Calculated properties

1. Y2SbO5 [P-1]: r2SCAN+rVV10 density 5.82 g/cm³, energy above competing phases 95 meV/atom, cohesive energy 6.26 eV/atom
2. ZnAlSbTe [Pmn2_1]: r2SCAN density 4.89 g/cm³, energy above competing phases 9 meV/atom, cohesive energy 2.88 eV/atom
3. amorphous Al0.74Y0.16B0.1O0.614N0.59: r2SCAN+rVV10 (remark: a learned potential made the glass) density 3.414 g/cm³, Young's modulus 154.259 GPa, mean coordination of the cations 4.322, mean bond length 1.933 Å, formation energy -2.288 eV/atom
4. PbHg2SeTe2 [P3m1]: r2SCAN+rVV10 density 9.325 g/cm³, mean distance to the nearest neighbour 2.998 Å, lattice constant a 4.308 Å, lattice constant c 10.44 Å, mean distance from the Hg site to its first shell of neighbours 2.993 Å
5. Sc2PdAg [Fm-3m]: PBEsol density 6.89 g/cm³, states at Fermi level 0.79 per eV per atom
6. Y5Ga2Te [I4/mcm]: r2SCAN density 5.56 g/cm³
7. amorphous Sb18Te52Se30: r2SCAN+rVV10 (remark: a learned potential made the glass) density 5.49 g/cm³
8. Zn11Fe6Sn6O32 [R32]: r2SCAN+U density 6.00 g/cm³, energy above competing phases 20 meV/atom
9. amorphous Ge29As14Sb6Te51: r2SCAN+rVV10 (remark: a learned potential made the glass) density 5.416 g/cm³, Young's modulus 23.676 GPa, mean coordination 2.820, mean bond length 2.670 Å, formation energy 0.058 eV/atom
10. amorphous 66SnO2-27ZnO-7HfO2 (mol%): r2SCAN+rVV10 (remark: a learned potential made the glass) density 6.634 g/cm³, Young's modulus 126.913 GPa, mean coordination of the cations 5.541, mean bond length 2.059 Å, formation energy -1.871 eV/atom
11. orthorhombic Cd2SnO4: r2SCAN density 7.621 g/cm³, mean distance to the nearest neighbour 2.129 Å, lattice constant a 5.587 Å, lattice constant b 9.934 Å, lattice constant c 3.200 Å, mean distance from Cd to its 7 nearest neighbours 2.434 Å [expt.: a = 5.546, b = 9.888, c = 3.193 Å (diffraction, on the paper's own axes)]
12. CuAlTe2 [P2_1/c]: r2SCAN+rVV10 density 5.12 g/cm³, cohesive energy 3.56 eV/atom [expt.: CuAlTe2 (chalcopyrite, I-42d): density 5.5 g/cm³]